PBEsol+DMFT at 600 K with a fixed double counting run on tetragonal ScFe (I4/mcm), double counting: fixed, bands: pbesol, kelvin: 600 finished: percentage of magnetic-ion-derived states at the poorer edge of the DMFT gap Eg, reported as 0 if Eg is zero or set by a wide band = 0.00 %
PBEsol run on triclinic InPS3Se (P1), +3% strain along the [001] axis, no transverse cell relaxation finished: E(ε) − E(0) = 2.561 meV per atom, uniaxial stress (tension positive) = 1.051 GPa
PBEsol + spin-orbit coupling run on tetragonal TaNi3 finished: Tc (μ* = 0.10) = 0.00 K, Tc (μ* = 0.16) = 0.00 K
r²SCAN+rVV10 run on cubic PbLa3I3(211) surface (I4132), I (out of PbLa3I3) termination above half a layer of La4I4, PbLa3I2 (out of PbLa3I3) and Pb2La2I2 finished: directionally averaged tensile surface stress = 0.1 N/m
PBE0 run on orthorhombic copper cadmium germanium selenide (Cu2CdGeSe4) (Pmn21) (remark: doubtful) finished: computed largest energy gap near the Fermi level = 1.579 eV [lab value: band gap = 1.27 eV (powder, external quantum efficiency edge)]
r2SCAN run on tetragonal Pt2TiO6 (P42/mnm) finished: modulus of rigidity = 84 GPa, Young's modulus E = 228 GPa
r²SCAN+rVV10 run on orthorhombic Rb2Se3 (Cmc21) finished: Rb RMS displacement per axis at 298 K = 0.160 Å, Se RMS displacement per axis at 298 K = 0.150 Å
DD-RSH-CAM run on orthorhombic KNa2YSi6O15 (Imma), substitutional F impurity at the O site, 16j site at (0.19, 0.09, 0.08) finished: (+1/-1) defect level above the top of the valence band = 7.45 eV, (+1/-1) defect level below the bottom of the conduction band = 2.14 eV